Formula  Space group  Case  Method  Remark  Result  measured
Ag2 Hg1 Se1 Si1 Te3  Cm  free carriers (electrons)  HSE06+SOC  -  Seebeck coefficient at 300 K (doping 1e+18 per cm³) -293 μV/K; Seebeck coefficient at 300 K (doping 1e+19 per cm³) -144 μV/K; Seebeck coefficient at 300 K (doping 1e+20 per cm³) -70 μV/K  -
Lu1 O2  C2/m  -  r2SCAN  -  lattice constant a 6.762 Å; lattice constant b 3.577 Å; lattice constant c 6.035 Å; density 9.466 g/cm³; mean distance to the nearest neighbour 1.958 Å; β of the conventional cell 95.77 °  -
Cr2 Mn1 O6 Ti1  R3  -  r2SCAN+U  without LO-TO splitting  highest zone-center phonon 672 cm⁻¹  -
As3 Lu2 Y1  I4/mmm  -  HSE06  -  density of states within about 0.2 eV of the Fermi level 0.056 states/eV per atom  -
Ca1 Ge1 P1 Ru2  I4mm  -  r2SCAN  -  interband ε2 (3 eV) 10; interband ε2 (5 eV) 8.3  -
Ag1 Ga1 Se1 Te1  Cc  -  r2SCAN+rVV10  -  electron effective mass 0.10 electron masses  -
Cd1 Cs2 Ge3 Se8  P212121  -  r2SCAN+rVV10  -  lattice constant a 7.716 Å; lattice constant b 12.597 Å; lattice constant c 17.847 Å  a = 7.705, b = 12.682, c = 17.821 Å (293 K, diffraction, on the paper's own axes)
As2 Ca1 Sr2  Ibam  -  r2SCAN+rVV10  -  gap slope with pressure 62.8 meV/GPa; computed gap slope with log volume -2.39 eV; computed least direct gap slope with log volume 2.29 eV; hydrostatic bulk modulus 38.1 GPa  -
As4 K2 Mo3 O20  C2/c  -  r2SCAN  -  electrons per atom (filled shells, K 3p) 6.0; band centre from the valence band top (filled shells, K 3p) -10.47 eV; electrons per atom (filled shells, Mo 4d) 3.4; band centre from the valence band top (filled shells, Mo 4d) -3.64 eV; electrons per atom (filled shells, As 4s) 0.5; band centre from the valence band top (filled shells, As 4s) -8.80 eV  -
Br5 Li1 Pu1 Rb2  Cmc21  -  r2SCAN+U  -  electrons per atom (filled shells, Br 4p) 5.6; band centre from the valence band top (filled shells, Br 4p) -4.86 eV  -
H6 Ru1 Yb2  Fm-3m  -  r2SCAN  -  rms displacement along one axis at 0 K (Yb) 0.035 Å; rms displacement along one axis at 0 K (Ru) 0.034 Å; rms displacement along one axis at 0 K (H) 0.140 Å  -
ordered GeTe0.5S0.5  P21/m  p-type carriers  r2SCAN+SOC  The undoped crystal's own electrons and holes change the coefficient by 10 μV/K or more up to 10¹⁸ per cm³ at 600 K and up to 10¹⁹ at 900 K, and the second set's often at heavier doping and lower temperature too. Those values hang on the gap, and on giving electrons and holes the same relaxation time. r2SCAN usually makes a gap too narrow. HSE06 gives these bands a gap of 0.83 eV  Seebeck coefficient at 300 K (doping 1e+18 per cm³) 386 μV/K; Seebeck coefficient at 300 K (doping 1e+19 per cm³) 213 μV/K; Seebeck coefficient at 300 K (doping 1e+20 per cm³) 145 μV/K; Seebeck coefficient at 300 K (doping 1e+21 per cm³) 56 μV/K  -
VWMoRu  F-43m  (110) surface, 10.8 Å film  MS1  -  work function 4.8 eV  -
Ag1 Ba3 Cu1  C2/m  -  r2SCAN+rVV10  metallic, and in good metals electrons carry most of the heat  bulk over shear modulus 1.74; longitudinal sound speed 2.28 km/s; transverse sound speed 1.30 km/s; mean sound speed 1.44 km/s; Debye temperature 125 K; minimum lattice thermal conductivity 0.23 W/(m K)  -
Ca1 Rh1 Si4  C2/m  -  r2SCAN  -  absorption of a small sphere in water (400 to 700 nm) 13 μm²/μm³; absorption of a small sphere in water (700 to 1350 nm) 5.0 μm²/μm³  -
Pt4 Rh4 Ti1  Cm  -  r2SCAN  -  states at the Fermi level per eV per atom of its element (Ti 3d) 0.37; states at the Fermi level per eV per atom of its element (Rh 4d) 1.26; states at the Fermi level per eV per atom of its element (Pt 5d) 0.81  -